First-principles data

ZnNi3Hf4 in P4/mmm / HSE03+SOC / computed band gap: 0.00 eV
AgSn2 in I4/mcm, on the lattice of AgIn2 / DFT-LDA / computed band gap: 0.00 eV
Hg2SiSe3S in P1 / r2SCAN meta-GGA / computed band gap: 1.18 eV
BaCe(CO3)2F in R-3m / HSE06 hybrid DFT / computed band gap: 4.57 eV
Sn4Si3C in P3m1, +1.5% biaxial strain in the (0001) plane / rSCAN / computed band gap: 0.00 eV
RhNb4Ta3 (110) surface in P4/mmm, 11.5 Å film / r²SCAN+SOC / computed band gap: 0.00 eV
Cd3SnSe4 in I-42m, -1% uniaxial strain along [100] / HSEsol / computed band gap: 1.50 eV
Rb3LaTm2S6 in C2/m / HSE06 hybrid DFT (remark: 4f levels left out) / computed band gap: 3.32 eV
SnBi2S5 in C2/m / r²SCAN+rVV10 / computed band gap: 1.08 eV
CoFeMn2C4 in I-4 / HSE06 hybrid DFT / computed band gap: 0.00 eV
rhombohedral Al4C3 in R-3m / HSE06 hybrid DFT / computed band gap: 2.16 eV; vs observed: band gap = 2.3 eV (single crystal, optical absorption)
UFe4P12 in Im-3 / HSE06 hybrid DFT / computed band gap: 1.08 eV; vs observed: band gap = 0.05 eV (filled skutterudite, single crystal, transport gap from exp(Eg/2kT) fit, resistivity vs temperature)
PtIr2Sc3 in P4/mmm / r2SCAN meta-GGA / computed band gap: 0.00 eV
Po2Se in P63mc / HSE06 hybrid DFT / computed band gap: 0.70 eV
Ti2VNi in P4/mmm / HISS / computed band gap: 0.00 eV
Zn8TeSe7 in F-43m / HSE06 hybrid DFT / computed band gap: 2.13 eV
CoPtGe, (010)-oriented slab, about 9 Å thick (on the ordered crystal's own axes), with Ni for the outermost Co / HISS / computed band gap: 0.00 eV
InGaN2 in P3m1, -2% uniaxial strain along [0001] / evGW@r²SCAN / computed band gap: 1.55 eV; vs observed: In0.5Ga0.5N (alloy, wurtzite, P63mc): band gap = 1.75 eV (film, 295 K, optical absorption)
Sr2Ra2Sb2O in I4/mmm / HSE06 hybrid DFT / computed band gap: 1.10 eV
EuBr2 in P4/n / r²SCAN+rVV10 / computed band gap: 1.22 eV
Cr2NiS4 in Fd-3m / HSE06 hybrid DFT / computed band gap: 0.62 eV
ZrScMgS4 in Imma / HSE06 hybrid DFT / computed band gap: 0.00 eV
V2Ru5Ir in Cm / r2SCAN meta-GGA / computed band gap: 0.00 eV
ScBiSbInO6 in R3, at 2 GPa / r2SCAN meta-GGA / computed band gap: 3.33 eV